1. NaTl₂O₂Cl₃ in Pmmn: r2SCAN+rVV10 density ρ 5.50 g/cm³, decomposition energy (negative if stable) 23 meV per atom, cohesive energy E_c 3.11 eV atom⁻¹
2. K₃Au₅In in Imma: r²SCAN ΔE_f -0.4 eV atom⁻¹
3. L12 LuAl₃: r²SCAN theoretical band gap 0.0 eV [measured: band gap = 0 eV (a metal, no gap)]
4. YAuSb in P63/mmc: r²SCAN ΔE_f -1.0 eV atom⁻¹
5. VO2 in Pmn21: GGA-PBE density ρ 5.14 g/cm³, decomposition energy (negative if stable) 183 meV per atom, cohesive energy E_c 6.06 eV atom⁻¹, DOS at the Fermi level 0.12 per eV per atom [measured: VO2 (P21/c): cohesive energy = 5.96 eV per atom (heats of formation); VO2 (monoclinic, P21/c): density = 4.65 g/cm³ (X-ray density)]
6. Pr2Rh3Ge in R-3m: r2SCAN+rVV10 spin polarization of the current (negative for minority spin) 0.0 %, rms Fermi velocity 5.35 10⁵ m/s, smallest unscreened plasma frequency for any polarisation direction 3.96 eV, ρλ product 13.2 10⁻¹⁶ Ω m², best-axis ρλ product 9.3 10⁻¹⁶ Ω m², ρλ along the worst axis 16.6 10⁻¹⁶ Ω m²
7. SrCdPb₆ in Fm3̄m: GGA-PBE net magnetic moment μ 0.0 Bohr magnetons per atom
8. CsTi3Sb5 in P6/mmm: GGA-PBE ΔE_f -0.5 eV atom⁻¹
9. ordered InSb₀.₅P₀.₅ in P4̄m2: PBE+D3 volume per atom 31 Å3/atom
10. rock-salt BaS in Fm-3m, -1% uniaxial strain along [110]: PW91 wavenumber of the lowest-lying optical phonon at the Brillouin zone centre (negative if imaginary) 137.2 cm-1
11. Sc₂TaAlC₂ in P6₃/mmc: r2SCAN, for the best-conducting or the mean polarisation (remark: above a zero of ε1 at 2.56 eV that is too damped to count) lowest plasmon energy (best-conducting or mean polarization) 16.76 eV
12. CuAu-ordered Ga₀.₅Al₀.₅N, (001)-plane biaxial strain: +1%, cell clamped out of plane: GGA-PBEsol energy relative to the unstrained structure 2.452 meV per atom
13. ScGaPAs in R3m: LDA wavenumber of the lowest-lying optical phonon at the Brillouin zone centre (negative if imaginary) 43.47 cm-1
14. ThRh₂Ge₂ (103) surface in I4/mmm: RPBE H adsorption energy (RPBE) -0.05 eV
15. MoTiN₂ in P6̄m2, lattice fixed to that of HfTiN₂: GGA-PBEsol (remark: without LO-TO splitting) highest-frequency Γ mode without LO–TO splitting 590 cm-1
16. CaLu₂O₄ in R3m: HSE theoretical band gap 5.4 eV
17. KCu₂NbS₄ in Ama2: r2SCAN+rVV10 theoretical band gap 1.9 eV
18. Ni₃MnO₆ in R3: r2SCAN+U net magnetic moment μ 0.1 Bohr magnetons per atom
19. RbLaHf2O6 in Cmmm, no spin: r2SCAN+rVV10 ΔE_f -3.6 eV atom⁻¹
20. KCuTiS₃ in C2/m: r²SCAN density ρ 3.16 g/cm³, cohesive energy E_c 4.25 eV atom⁻¹
21. ZrPH in P6̄m2: r2SCAN+rVV10 density ρ 5.30 g/cm³, decomposition energy (negative if stable) -139 meV per atom, cohesive energy E_c 5.14 eV atom⁻¹
22. K₂Zr(BO₃)₂ in R3̄m: HSE volume per atom 13 Å3/atom [measured: volume = 12.83 Å³/atom (diffraction)]
23. Al₂Se₃ in Pna2₁: HSE06 with spin-orbit coupling theoretical band gap 3.3 eV [measured: Al2Se3 (defect wurtzite, P63mc): band gap = 3.1 eV (300 K)]
24. Cs3YF6 in I4/mmm: HSE theoretical minimum direct energy gap 7.32 eV
25. TaSiCl8 in P-1: r2SCAN+rVV10 density ρ 3.07 g/cm³, cohesive energy E_c 3.92 eV atom⁻¹
26. Y₃Al₃Cr₂O₁₂ in Ia3̄d: r2SCAN+U density ρ 4.78 g/cm³, decomposition energy (negative if stable) -6 meV per atom
27. KCuSe in P6₃/mmc: r²SCAN density ρ 4.18 g/cm³, decomposition energy (negative if stable) 8 meV per atom
28. CuZr₂Se₄ in Fd3̄m: r²SCAN theoretical band gap 0.0 eV
29. PtCuAl₃ in P3m1: r2SCAN+rVV10 ΔE_f -0.6 eV atom⁻¹
30. Hf₈C₇ in P3̄m1, spin-paired calculation: r²SCAN volume per atom 13 Å3/atom
31. MnH₂ in I4/mmm: r²SCAN decomposition energy (negative if stable) 11 meV per atom, DOS at the Fermi level 0.18 per eV per atom
32. AcPdBi in F4̄3m: r2SCAN+rVV10 density ρ 10.17 g/cm³, decomposition energy (negative if stable) -44 meV per atom, cohesive energy E_c 4.64 eV atom⁻¹